Calculated properties

Task: estimate the r2SCAN with HSE06 band edges result for a Tb dopant on a Sr site in Cu2O14Sr9Zn4 [C2/m] (most favourable growth environment for this defect, position 4i, (x, y, z) = (0.19, 0, 0.73)).
Answer: formation energy at the VBM for charge state +1 -1.29 eV and formation energy at the VBM for charge state -1 5.21 eV

Q: What does r2SCAN+rVV10 give for a-C93H7 (2.408 g/cm3) (remark: a learned potential made the glass; this method failed its lab check; its conductivities tend to be low)?
A: The κAF at 300 K is 1.83 W/(m K) and the thermal diffusivity at 300 K is 0.996 mm²/s.

Task: estimate the HSE06 + SOC result for holes in SrBiO3 [P21/c].
Answer: maximum power factor divided by relaxation time at 300 K 22 ×10¹⁰ W/(m K² s), maximum power factor divided by relaxation time at 600 K 47 ×10¹⁰ W/(m K² s) and maximum power factor divided by relaxation time at 900 K 63 ×10¹⁰ W/(m K² s)

Task: estimate the r2SCAN+U with independent particles and r2SCAN+U's gap result for Y3Fe5O12 [Ia-3d] (on the r2SCAN+U structure).
Answer: ion-clamped dielectric constant 4.85
When it is measured, the electronic permittivity is 5 (garnet, approximate value).

Q: What does r²SCAN give for Sc3Mg2Ir [Cmmm]?
A: The unscreened free-electron (Drude) plasma energy is 2.45 eV, the smallest principal value of unscreened ħω_p is 2.10 eV, the lowest plasmon frequency is 12.77 eV, the LSPR quality factor −ε′/ε″ (λ = 633 nm) is 0.22, the solar energy absorption of an opaque layer is 44 % and the daylight transmission at 10 nm thickness is 29 %.

Task: estimate the HSE result for ordered Ba1.75Sr1.25WN4 [P21].
Answer: calculated energy gap 3.2 eV

Q: What does r2SCAN+rVV10 give for C12H14MgN4O10 [P-1]?
A: The E above hull is 116 meV/atom, the atomization energy per atom is 5.00 eV per atom and the crystal density is 1.78 g cm⁻³.

Task: estimate the r²SCAN result for Sr4YZn5 [P4/mmm].
Answer: elastic constant C11 55.2 GPa, elastic constant C12 22.4 GPa, elastic constant C13 21.8 GPa, elastic constant C33 54.6 GPa, elastic constant C44 23.9 GPa and elastic constant C66 27.6 GPa

Q: What does r²SCAN give for Ag2O3 [Fdd2]?
A: The vib. free energy (50 K) is 63 meV/atom, the vib. free energy (100 K) is 61 meV/atom, the vib. free energy (200 K) is 51 meV/atom, the vib. free energy (298 K) is 33 meV/atom, the vib. free energy (600 K) is -58 meV/atom and the vib. free energy (1000 K) is -235 meV/atom.

Task: estimate the r2SCAN + SOC result for hole-type charge carriers in schafarzikite-type O4Sb2Zn.
Answer: Seebeck coefficient at 600 K and a carrier concentration of 1e+18 cm⁻³ 788 uV/K, Seebeck coefficient at 600 K and a carrier concentration of 1e+19 cm⁻³ 590 uV/K, Seebeck coefficient at 600 K and a carrier concentration of 1e+20 cm⁻³ 392 uV/K and Seebeck coefficient at 600 K and a carrier concentration of 1e+21 cm⁻³ 201 uV/K

Task: estimate the r²SCAN result for ordered Zr0.75Ti0.25O2 [P-43m].
Answer: average volume per atom 11 A^3/atom

Task: estimate the r2SCAN+rVV10 with HSE06 band edges result for a Sm dopant on an Al site in wurtzite AlSb [P63mc] (under the most favorable growth conditions for the defect).
Answer: formation energy at the VBM for charge state +2 3.03 eV, formation energy at the VBM for charge state +1 2.56 eV, formation energy at the VBM for charge state 0 2.38 eV, formation energy at the VBM for charge state -1 3.88 eV, formation energy at the VBM for charge state -2 5.79 eV and formation energy at the VBM for charge state -3 8.08 eV

Q: What does r2SCAN+D3(BJ) give for an Au dopant on a Ge site in GeS2 [P42/nmc] (site fraction 1/8)?
A: The calculated max. energy gap near EF is 0.566 eV and the calculated E_LUMO − E_HOMO is 0.000 eV.
As measured, undoped GeS2 (amorphous) has an optical gap of 3.07 eV.

Q: What does r²SCAN give for monoclinic NiP2 (at a temperature of 300 K)?
A: The phonon frequency below which 50% of the heat is carried for a grain size of 100 nm is 143 1/cm and the phonon frequency below which 90% of the heat is carried for a grain size of 100 nm is 237 1/cm.

Task: estimate the r²SCAN result for Y4PdGa [C2/c].
Answer: formation enthalpy -0.5 eV per atom

Task: estimate the r²SCAN result for a Se dopant on an O site (site 2 of 2) in orthorhombic GaLaO3 [Pnma] (site fraction 1/24) (remark: doubtful: the cells may differ in a second way, such as a distortion that only some of them made, so their differences needn't come from the stated change).
Answer: calculated max. energy gap near EF 3.351 eV and calculated E_LUMO − E_HOMO 3.351 eV
In the lab, undoped GaLaO3 (Pnma) shows a band gap of 4.4 eV.

Q: What does r2SCAN+U give for Mn2Pt2O7 [Fd-3m]?
A: The NN Pt–O separation is 1.97 angstrom and the NN Mn–O separation is 2.12 angstrom.

Task: estimate the HSE result for a Si dopant on an In site adjacent to an In vacancy in c-In2O3 (remark: the host may rearrange around Si_In–v_In(+2); the host may rearrange around v_In(+1)).
Answer: binding energy of the complex (positive means attraction) for Si_In^1+ + V_In^1+ ⇌ (Si_In-V_In)^2+ 1.07 eV

Task: estimate the r²SCAN result for As2CuU [P4/nmm].
Answer: average volume per atom 19 A^3/atom

Task: estimate the r2SCAN+rVV10 with HSE06 band edges result for LiBr(100) (Fm-3m)/CdSe(100) (F-43m).
Answer: valence band discontinuity ΔEv (positive if higher in LiBr) -1.79 eV and conduction band discontinuity ΔEc (positive if higher in LiBr) 2.95 eV

Task: estimate the r2SCAN+rVV10 with HSE06 band edges result for a C dopant on a P site in orthorhombic P2Si [Pbam] (4h site at (0.04, 0.88, 0.5)).
Answer: zero-phonon energy for electron capture at a centre of charge 0 1.17 eV, Franck–Condon shift for electron capture at charge 0 0.22 eV, average vibrational quantum for electron capture by a centre of charge 0 51 meV, lower bound on the electron–phonon coupling strength (Huang–Rhys S) for electron capture at defect charge 0 4.4, classical barrier for electron capture by multiphonon emission at a center of charge 0 1.02 eV and peak emission energy Eem for electron capture at charge 0 (if radiative) 0.95 eV

Task: estimate the r²SCAN result for C49-TiSi2(021)/Si(110):In_Si, interface site (1.19×10¹⁴ atoms/cm²) (remark: a lone dopant may differ; an idealized interface; this method failed its lab check).
Answer: Schottky barrier height change for electrons relative to the clean interface -0.11 eV

Q: What does GGA-PBEsol give for AsGa2N [R3m] (ε_biax = -0.8% in the (0001) plane)?
A: The average DOS within approximately ±0.2 eV of the Fermi level is 0.136 states/eV per atom, the strain energy per atom is 1.379 meV/atom and the half-trace of the in-plane stress tensor (compression negative) is -1.615 GPa.

Task: estimate the HSE result for F12Fe4Zn [C2/m].
Answer: calculated min. direct gap 1.61 eV

Task: estimate the HSE result for the (100) face of AlCo2Zr2 [Immm] (4.0 Å slab) (remark: doubtful).
Answer: work function 4.1 eV

Q: What does r2SCAN+rVV10 give for AgSeY2 [R-3m]?
A: The unscreened free-electron (Drude) plasma energy is 3.32 eV, the smallest principal value of unscreened ħω_p is 3.06 eV, the lowest plasmon frequency is 12.59 eV, the solar energy absorption of an opaque layer is 50 %, the daylight transmission at 10 nm thickness is 49 % and the spectral width of the indefinite-permittivity range is 0.00 eV.

Q: What does r²SCAN give for Ag2O6PV [C2/m]?
A: The E above hull is 0.0 meV/atom, the atomization energy per atom is 4.90 eV per atom and the crystal density is 5.36 g cm⁻³.

Q: What does GGA-PBEsol give for NbPd8Zr3 [C2/m]?
A: The lowest optical phonon frequency at Γ (imaginary shown as negative) is -25.07 1/cm.

Task: estimate the AM05 result for MnPdN2 [I-42d] (on the lattice of MnNiN2).
Answer: average DOS within approximately ±0.2 eV of the Fermi level 0.582 states/eV per atom

Q: What does vdW-DF3-opt2 give for Br2Cl2Cs2Pt [Pmm2] (ε_biax = -2% in the (001) plane)?
A: The strain energy per atom is 2.852 meV/atom and the half-trace of the in-plane stress tensor (compression negative) is -0.568 GPa.

Q: What does r²SCAN give for BrF8H2Rb [C2/m]?
A: The electron effective mass is 23.00 mₑ.

Task: estimate the r²SCAN result for Ga4NiSc5 [P4/mmm].
Answer: CIELAB lightness L* 78, a* 0.00, b* coordinate in CIELAB colour space 2 and chroma in the CIE L*a*b* colour space 2